Computed values

a hybrid's calculation of manganese's light (HSE06 ΔSCF on r2SCAN+U's structure, scaled to measurement) run on scheelite calcium tungstate finished: Mn²⁺ photoluminescence (PL) energy = 2.308 eV
a hybrid's calculation of manganese's light (HSE06 ΔSCF on r2SCAN+U's structure, scaled to measurement) run on Ca₅(AsO₄)₃(OH) (space group P6₃) finished: Mn²⁺ photoluminescence (PL) energy = 2.066 eV
a hybrid's calculation of manganese's light (HSE06 ΔSCF on r2SCAN+U's structure, scaled to measurement) run on Cd2Ta2O7 (space group Fd-3m) finished: Mn²⁺ photoluminescence (PL) energy = 2.35 eV
a hybrid's calculation of manganese's light (HSE06 ΔSCF on r2SCAN+U's structure, scaled to measurement) run on Ag2MgI4 (space group I-4), ion: Mn2+ finished: Mn²⁺ photoluminescence (PL) energy = 2.23 eV